{"compound": "CaAgPb", "space_group": "P6₃/mmc, no. 194", "method": "DFT (r2SCAN)", "bulk modulus [GPa]": 47}
{"compound": "rock-salt SrSe", "space_group": "Fm3̄m, no. 225", "method": "DFT-LDA", "bulk modulus [GPa]": 50, "measured": "bulk modulus = 45 GPa"}
{"compound": "YMgNi", "space_group": "Cmcm, no. 63", "method": "DFT (r2SCAN)", "bulk modulus [GPa]": 60}
{"compound": "DyYFe₂O₆", "space_group": "Pmc2₁, no. 26", "method": "r²SCAN+U", "bulk modulus [GPa]": 195}
{"compound": "HgMgSe₂", "space_group": "R3m, no. 160", "method": "DFT (PBEsol)", "bulk modulus [GPa]": 49}
{"compound": "Rb2SnF6", "space_group": "P-3m1", "method": "DFT (r2SCAN)", "bulk modulus [GPa]": 29}
{"compound": "Nd3B2N4", "space_group": "Immm", "method": "DFT (PBE)", "bulk modulus [GPa]": 147}
{"compound": "perovskite EuNiO₃", "space_group": "Pnma, no. 62", "method": "DFT (PBE)", "bulk modulus [GPa]": 166, "measured": "bulk modulus = 195 GPa (distorted perovskite, refined as orthorhombic Pbnm, 8 K, synchrotron powder XRD)"}
{"compound": "zinc-blende BeSe", "space_group": "F-43m", "system": "at 12 GPa", "method": "DFT (PBEsol)", "bulk modulus [GPa]": 124, "measured": "BeSe (zinc blende (B3), F-43m) at ambient pressure: bulk modulus = 92.2 GPa (powder, 300 K)"}
{"compound": "rock-salt LiF", "method": "PET-OMAD-S (machine-learned potential)", "bulk modulus [GPa]": 86, "measured": "bulk modulus = 69.58 GPa (NaCl structure, 298 K, from single-crystal elastic constants)"}
{"compound": "Eu3Ga4Si2", "space_group": "P-62m", "method": "DFT (r2SCAN)", "bulk modulus [GPa]": 60}
{"compound": "InAlO₃", "space_group": "C2/m, no. 12", "method": "MACE-MPA-0+D3(BJ) (machine-learned potential)", "bulk modulus [GPa]": 149}
{"compound": "RuAgCu₂", "space_group": "I4̄m2, no. 119", "method": "DFT (PBEsol)", "bulk modulus [GPa]": 180}
{"compound": "ZnIn2", "space_group": "Fm-3m", "method": "DFT (PBE)", "bulk modulus [GPa]": 44}
{"compound": "LaYGeI2", "space_group": "P2/m", "method": "PBE+D3(BJ)", "bulk modulus [GPa]": 26}
{"compound": "RhCuAl2", "space_group": "P4/mmm", "method": "PET-OMat-S (machine-learned potential)", "bulk modulus [GPa]": 147}
{"compound": "diamond cubic Sn", "method": "DFT (PBEsol)", "bulk modulus [GPa]": 42, "measured": "bulk modulus = 42.5 GPa (semiconducting form)"}
{"compound": "TiNbH₄", "space_group": "P4/mmm, no. 123", "method": "DFT (PBEsol)", "bulk modulus [GPa]": 170}
{"compound": "La₂CoGaO₆", "space_group": "P4/m, no. 83", "method": "r²SCAN+U", "bulk modulus [GPa]": 198}
{"compound": "BaSrMg₄Sb₄", "space_group": "C2/m, no. 12", "method": "DFT (PBEsol)", "bulk modulus [GPa]": 40}
{"compound": "Hf₃Ge₂B₄", "space_group": "P3̄m1, no. 164", "method": "DFT (PBE)", "bulk modulus [GPa]": 159}
{"compound": "Ba₂RuTaO₆", "space_group": "Fm3̄m, no. 225", "method": "MACE-MPA-0 (machine-learned potential)", "bulk modulus [GPa]": 162}
{"compound": "Ag₃SbTe₃", "space_group": "R3̄, no. 148", "method": "r²SCAN+rVV10", "bulk modulus [GPa]": 40}
{"compound": "m-LaNbO₄", "system": "at 8 GPa", "method": "PET-OMAD-S (machine-learned potential)", "bulk modulus [GPa]": 158, "measured": "LaNbO4 (C2/c): bulk modulus = 111 GPa (high-pressure study to 3.3 GPa)"}